At the r2SCAN+U level, Sr3Fe2O5Cl2 in I4/mmm shows an rms vibrational amplitude of strontium in the c direction at 298 K of 0.108 angstrom, a √⟨u_⊥c²⟩ of Sr at 298 K of 0.087 angstrom, an rms vibrational amplitude of iron in the c direction at 298 K of 0.073 angstrom, a √⟨u_⊥c²⟩ of Fe at 298 K of 0.069 angstrom, an rms vibrational amplitude of oxygen in the c direction at 298 K of 0.111 angstrom and a √⟨u_⊥c²⟩ of O at 298 K of 0.094 angstrom. According to HSE06, C on Ga's site next to Cd on Ga's site in wurtzite GaN in P63mc has a pairing energy (energy cost of separating the pair) for C(Ga)• + Cd(Ga)× ⇌ (C(Ga)-Cd(Ga))• of 1.48 eV and a pairing energy (energy cost of separating the pair) for C(Ga)• + Cd(Ga)′ ⇌ (C(Ga)-Cd(Ga))× of 1.01 eV. At the r2SCAN+rVV10 level, monoclinic LaCeN₂I in P2₁/m shows a La 5d electron count per atom (filled states) of 1.6, an occupied La 5d band center relative to the valence band maximum of -2.17 eV, a La 4f electron count per atom (filled states) of 0.2, an occupied La 4f band center relative to the valence band maximum of -1.16 eV, a Ce 5d electron count per atom (filled states) of 1.9 and an occupied Ce 5d band center relative to the valence band maximum of -2.40 eV. According to r²SCAN, the (110) surface of Rh2WO6 in P42/mnm (ending in 3 O over Rh4W2O6) has a vacuum work function of 5.88 eV. At the r²SCAN level, Ba3CaTc2N6 in P-3m1 shows a NN Tc–N separation of 1.77 angstrom, a NN Ca–N separation of 2.44 angstrom and a NN Ba–N separation of 2.79 angstrom. According to r²SCAN, tetragonal CaInGa₂ in P4/mmm has a Ca 3d partial density of states at the Fermi level per eV per Ca atom of 0.35, an In 5s partial density of states at the Fermi level per eV per In atom of 0.062, an In 5p partial density of states at the Fermi level per eV per In atom of 0.26, a Ga 4s partial density of states at the Fermi level per eV per Ga atom of 0.080 and a Ga 4p partial density of states at the Fermi level per eV per Ga atom of 0.32. At the r²SCAN level, orthorhombic Nb₅GaC₂ in Immm shows a formation energy of the most stable exchange antisite pair of 2.62 eV. When SnCl2 (Pnma) is measured, the cohesive energy is 3.13 eV per atom (heats of formation), the density is 3.9 g/cm³ (orthorhombic) and the formation enthalpy is -325 kJ/mol (298 K). According to r2SCAN+rVV10, PbCl2-type SnCl₂ has a hull distance of 0.0 meV/atom, an E_coh of 3.25 eV per atom, a mass per unit volume of 4.01 g/cm³ and a DFT+SOC formation energy of -1.207 eV per atom. At the HSE06 level, CrCo4Ga3 in P4/mmm (remark: doubtful: it includes the strain energy of another functional's geometry) shows an E_f of -0.01 eV per atom. At the LMBJ level, tetragonal Ag₃Zn₂F₇ in I4/mmm shows an average electron effective mass of 0.59 m0. At the r²SCAN level, a (01-11)-oriented trigonal Co₂Al₂Si surface in P-3m1 (top layer Al, then Co) shows a Δz of surface Al (positive away from the slab center) of -0.11 angstrom. At the r2SCAN+rVV10 level, orthorhombic MgGeN₂(010) grown on tetragonal SrMoO₄(001) shows a work of interfacial separation of 1.68 J/m², a closest atomic contact across the interface of 1.83 angstrom and a potential step due to the interface dipole of -0.37 eV. According to r2SCAN+rVV10, non-crystalline ZrO₂–Al₂O₃ (75.8 mol% ZrO₂, 24.2 mol% Al₂O₃) (remark: a learned potential made the glass; this method failed its lab check; its conductivities tend to be low) has a vibrational thermal conductivity at 600 K in the Allen–Feldman model of 1.30 W/m·K. Experimentally, unstrained AuCu3 (Pm-3m) has a volume of 13.08 Å³/atom (diffraction). At the PBEsol level, AuCu3 in I4/mmm (+4.5% uniaxial strain along [001]) shows an atomic volume of 12.9 Å³/atom. In the lab, unstrained ZnTe (F-43m) shows a thermal conductivity of 18 W/(m K) (300 K). At the PBEsol level, zinc-blende ZnTe (+2.25% [110]/[001] shear strain) shows a lowest zone-center optical phonon frequency (negative if imaginary) of 179.9 cm-1, an average κ_L at 300 K of 22.58 W/m·K and a Tr(κ_L)/3 at 300 K with zero isotopic mass variance of 23.86 W/m·K. According to r2SCAN+SOC, rhombohedral Ni₃Pd₃Pt in R-3 has a spin magnetization μ₀M of 0.50 T. According to r²SCAN, Ca4Ag5Ge3 in Cm has an atomic volume of 21.9 Å³/atom. According to MACE-MPA-0 (machine-learned potential), tetragonal Nb₂MnFeIr₂Al₂ in P-4m2 (biaxially strained by +1.5% in the (001) plane, cell otherwise fixed) has a strain-induced change in total energy of 7.621 meV/atom and a mean biaxial stress (tension positive) of 5.360 GPa. According to r²SCAN, monoclinic Nb₂Ru₃Zn₂ in C2/m has an electronic DOS at the Fermi energy of 0.49 per eV per atom. According to r2SCAN+U, monoclinic HgPuRuO₆ in C2/c has a hull distance of 132 meV/atom and a mass per unit volume of 8.48 g/cm³. According to r²SCAN, tetragonal Sr₂Cu₂SeSF₂ in P4mm (remark: signs depend on the cell's orientation) has a Pockels coefficient r51 of 0.79 pm/V, a Pockels coefficient r33 of 0.25 pm/V and a Pockels coefficient r13 of -0.23 pm/V. At the r²SCAN level, orthorhombic CaPdP₂O₇ in Imma shows a hull distance of 0.0 meV/atom, an E_coh of 5.33 eV per atom and a mass per unit volume of 3.85 g/cm³. At the r2SCAN+rVV10 level, BaSrAuI in R3m shows an E_f of -1.17 eV per atom. At the r²SCAN level, tetragonal VCoNiZn in P4mm shows a reflection dip wavelength λ_dip of 560 nm and a reflectance at the dip of 53 %. At the r2SCAN shifted to the HSE06 gap level, cubic Rb₂AcNpO₆ in Fm-3m shows a refractive index in the long-wavelength limit of 1.98, an optical dielectric constant of 3.90, a n at 589 nm of 2.04, an Abbe coefficient of 21, a direct absorption onset at α = 1 μm⁻¹ of 4.07 eV and a calculated blueshift of the absorption onset from the bandgap of 1.06 eV. At the r²SCAN level, Er₅Si₃/Si(100), with segregated B shows an interfacial energy per unit area (γ_int) of 0.63 J/m². According to r2SCAN+D3(BJ), tetragonal Lu₂Hf₂O₅Se₂ in I4/mmm (lattice fixed to that of La₂Hf₂O₅Se₂) has a calculated band gap E_g of 2.56 eV. At the r2SCAN with HSE06 band edges level, a lanthanum-on-indium antisite in Ruddlesden–Popper BaLa₂In₂O₇ shows a charge-state transition level (0/+) referenced to the VBM of 0.50 eV and a charge-state transition level (0/+) under the CBM of 3.58 eV. At the vdW-DF3-opt2 level, tetragonal NaSrMgBiTe in P4/nmm shows an atomic volume of 31.7 Å³/atom. According to r2SCAN+rVV10, tetragonal LuVO₄(110) grown on monoclinic ZrS₃(001) has a work of interfacial separation of 0.25 J/m², a closest atomic contact across the interface of 2.89 angstrom and a potential step due to the interface dipole of 0.36 eV. According to r2SCAN+D3(BJ), pyrite-type SiN₂ (+1.5% strain applied along the [110] axis) has a lowest zone-center optical phonon frequency (negative if imaginary) of 414.3 cm-1, a one-third of the trace of the high-frequency dielectric tensor of 5.214 and a directionally averaged long-wavelength refractive index of 2.283. At the PBEsol level, orthorhombic YPd in Cmcm (-1.2% strain applied along the [010] axis) shows a lowest zone-center optical phonon frequency (negative if imaginary) of 94.41 cm-1.